First-principles data

HSE06 predicts that a (102) slab of silver copper aluminum sulfide (AgCuAl₂S₄) (space group I4̄2m) (S termination above AgCuAl₂S₂, from the bulk band edges) has a conduction band minimum below the vacuum level of 3.68 eV.
HSE06 gives a (110) slab of Ta-Ni-Ga compound TaNiGa (space group F4̄3m) (TaNiGa termination above TaNiGa, from the bulk band edges) a conduction band minimum below the vacuum level of 4.30 eV.
r2SCAN predicts that a sheet of ordered NaBr₀.₅I₀.₅ (remark: doubtful) has a conduction band minimum below the vacuum level of 1.65 eV.
HSE06 predicts that a (110) slab of magnesium gold fluoride (MgAu₂F₈) (space group C2/m) (F termination above AuF, from the bulk band edges) has a conduction band minimum below the vacuum level of 6.90 eV.
HSE06 predicts that a (011̄2) slab of lanthanum yttrium scandium selenide (LaY₂ScSe₆) (space group R3) (Se termination above Se and Y, from the bulk band edges) has a conduction band minimum below the vacuum level of 3.22 eV.
HSEsol gives a sheet of ScGeBiTe₄ (+1.5% in-plane biaxial strain) (remark: doubtful) a conduction band minimum below the vacuum level of 5.13 eV.
HSE06 gives a (001) slab of cotunnite-type PbBr₂ (Br termination above Pb, from the bulk band edges) a conduction band minimum below the vacuum level of 2.95 eV.
r2SCAN gives a (100) slab of CuGeO₃ (space group P2₁/c) (a half-occupied layer of O termination above a half-occupied layer of Ge, a half-occupied layer of O and O, from the bulk band edges) a conduction band minimum below the vacuum level of 5.53 eV.
r²SCAN+rVV10 predicts that a (001) slab of ordered BaTe₀.₅Se₂.₅ (space group Cm) (Se termination above Ba, from the bulk band edges) has a conduction band minimum below the vacuum level of 3.78 eV.
r2SCAN gives a (001) slab of MgZnSi₂P₄ (space group I4̄) (a half-occupied layer of P termination above MgSi, from the bulk band edges) a conduction band minimum below the vacuum level of 4.28 eV.
r2SCAN predicts that a (101̄0) slab of barium copper tin sulfide (BaCu₂SnS₄) (space group P3₁21) (S termination above Sn, S and Cu, from the bulk band edges) has a conduction band minimum below the vacuum level of 3.90 eV. Measurements on BaCu2SnS4 (P3121) find a surface electron affinity of 3.28 eV (film, UPS and inverse photoemission).
LDA predicts that Te substituting for Se in a sheet of HfSe2 (1 in 32) has a conduction band minimum below the vacuum level of 5.20 eV.